| Compound | Space group | System | Functional | Remark | Result | experiment |
|---|---|---|---|---|---|---|
| K2PdP2 | Cmcm | electrons | r2SCAN with spin–orbit coupling | The undoped crystal's own electrons and holes change the coefficient by 10 μV/K or more up to 10¹⁹ per cm³ at 900 K, and the second set's often at heavier doping and lower temperature too. Those values hang on the gap, and on giving electrons and holes the same relaxation time. r2SCAN usually makes a gap too narrow. HSE06 gives these bands a gap of 1.77 eV | highest power factor over relaxation time (300 K) 23 ×10¹⁰ W/(m K² s); highest power factor over relaxation time (600 K) 46 ×10¹⁰ W/(m K² s); highest power factor over relaxation time (900 K) 59 ×10¹⁰ W/(m K² s) | - |
| IrAl7 | Cmmm | - | DFT-HSE06 | - | lowest optical phonon at the zone centre (negative if imaginary) 89.37 cm⁻¹ | - |
| 1T-platinum ditelluride | - | -1.6% biaxial strain parallel to (0001) | rev-vdW-DF2 | - | volume 26 Å³/atom | unstrained PtTe2 (P-3m1): volume 24.43 Å³/atom (diffraction) |
| Ba6PdAs | P-31c | - | DFT-r2SCAN | - | hydrostatic bulk modulus 13.6 GPa | - |
| Na3Sc2PaS6 | C2/m | - | DFT-r2SCAN | - | formation energy -1.9 eV/atom | - |
| Na2BiAsTe4 | P2/m | - | r2SCAN shifted to the HSE06 gap with spin–orbit coupling | - | calculated onset above band gap 0.22 eV; onset of direct absorption at 10 per μm 1.38 eV; direct absorption at 589 nm 37 per μm; efficiency of an ideal solar cell 0.5 μm thick by direct absorption 25.1 % | - |
| a-HfO2–SiO2–BaO–TiO2 (50 mol% HfO2, 24 mol% SiO2, 15 mol% BaO, 11 mol% TiO2) | - | - | r2SCAN+rVV10 | a learned potential made the glass | electronic dielectric constant 3.55; static dielectric constant 15.2 | - |
| SrCaNi2In4 | Amm2 | - | DFT-r2SCAN | - | absorption of a small sphere in water (400 to 700 nm) 17 μm²/μm³; absorption of a small sphere in water (700 to 1350 nm) 7.1 μm²/μm³ | - |
| YCu2Se3 | C2/m | - | DFT-r2SCAN | - | states at the Fermi level per eV per atom of its element (Y 4d) 0.21; states at the Fermi level per eV per atom of its element (Cu 3d) 0.63; states at the Fermi level per eV per atom of its element (Se 4p) 0.73 | - |
| H-type La2Si2O7 | P-1 | C on O's site, site 2i at 0.3 0.9 0.98 | r2SCAN with HSE06 band edges | further charges may be stable | transition level above valence band (+4/+3) 2.70 eV; transition level below conduction band (+4/+3) 4.14 eV; transition level above valence band (+3/+1) 2.89 eV; transition level below conduction band (+3/+1) 3.95 eV; transition level above valence band (+1/0) 3.17 eV; transition level below conduction band (+1/0) 3.67 eV | - |
| TaTe5 | Cmcm | - | r2SCAN+rVV10 | - | states at the Fermi level 0.47 per eV per atom | - |
| Fr3KTe2O8 | P-3m1 | - | DFT-r2SCAN | - | electron effective mass 0.53 m_e | - |
| MgCd2S2Te | P3m1 | - | HISS | - | lowest optical phonon at the zone centre (negative if imaginary) 36.39 cm⁻¹ | - |
| FeCr2IrO8 | Cmmm | - | DFT-HSE06 | - | calculated gap of one spin 2.93 eV | - |
| TiTa2O6 | P42/mnm | - | r2SCAN+U | - | energy above hull 18 meV/atom; density 7.92 g/cm³; formation energy with spin-orbit coupling -3.135 eV/atom | - |
| K3O | P63/mcm | - | r2SCAN+rVV10 | - | formation energy -0.9 eV/atom | - |
| MgPd5In2 | I4/mmm | - | DFT-r2SCAN | - | states at the Fermi level 0.33 per eV per atom | - |
| KZn(HPO4)(H2PO4)·H2O | P-1 | - | DFT-r2SCAN | - | formation energy -1.8 eV/atom | - |
| YTi(PO4)2 | C2 | - | r2SCAN+U | - | electron effective mass 13.00 m_e | - |
| SiO2(001) [P41212] grown on tetragonal Ba2HfS4(001) | - | - | r2SCAN+rVV10 | - | work of separation 1.96 J/m²; shortest distance across 2.12 Å; interface dipole 3.32 eV | - |
| (001)-oriented BaIn surface | Cmcm | 11.0-Å-thick slab | mTASK | - | calculated band gap 0.0 eV | - |
| C14H12N2O6Zn | C2/c | - | r2SCAN+rVV10 | - | mean Bader charge (N) -0.50 e; mean Bader charge (H) 0.28 e; mean Bader charge (Zn) 1.41 e; mean Bader charge (C) 0.28 e; mean Bader charge (O) -1.27 e | - |
| Pd2Co8Ni | C2/m | - | PET-OMat-S (machine-learned potential) | - | bulk modulus 173 GPa | - |
| C15H13FN2S | P-1 | - | r2SCAN+rVV10 | - | electron mass (at 12° from [111]) 3.1 m_e; electron mass (at 5° from [1−1−1]) 13 m_e | - |
| HfTaMo2 | P4/mmm | - | DFT-r2SCAN | - | resistivity times mean free path along worst axis 5.85 ×10⁻¹⁶ Ω m² | - |
| Ca3PdAu8 | R3m | - | DFT-r2SCAN | - | interband ε2 (3 eV) 6.7; interband ε2 (5 eV) 4.7 | - |
| (100)-oriented ZnIr2S4 surface | Fd-3m | terminated by half a layer of Zn, with 2 S beneath | DFT-r2SCAN | - | mean surface energy 1.12 J/m²; filled surface states above valence top 0.44 eV; empty surface states below conduction bottom 0.21 eV; mean tensile surface stress averaged over directions -0.3 N/m | - |
| Rb3LiCr2O8 | P-3m1 | - | DFT-r2SCAN | - | energy above hull 24 meV/atom; cohesive energy 4.52 eV/atom; density 3.63 g/cm³ | - |
| BaSrCa2O4 | P4/mmm | - | rigid-ion Morse (force field) | - | bulk modulus 80 GPa | - |
| SrAuF6 | P-1 | - | DFT-r2SCAN | - | elastic constant (C45) 0.2 GPa; elastic constant (C46) -5.7 GPa; elastic constant (C56) 15.4 GPa | - |
| RbNp3O9 | P1 | - | r2SCAN+U | - | volume 18 Å³/atom | - |
| C8H10 | P21/c | - | r2SCAN+rVV10 | - | nearest neighbours (C–H) 1.08 Å; nearest neighbours (C–C) 1.39 Å | - |